We ran DFT-HSE06 on KH2PO4 (Cc) and found that its calculated direct gap Eg^dir is 7.20 eV and its calculated SOC-corrected band gap is 7.20 eV. Experimentally, KH2PO4 (I-42d) has a band gap of 6.95 eV (298 K). Experimentally, KH2PO4 (tetragonal paraelectric, I-42d) has a band gap of 7.6 eV.

When NaAlTe2 (I4/mcm) is calculated with DFT-HSE06, the calculated direct gap Eg^dir is 2.03 eV.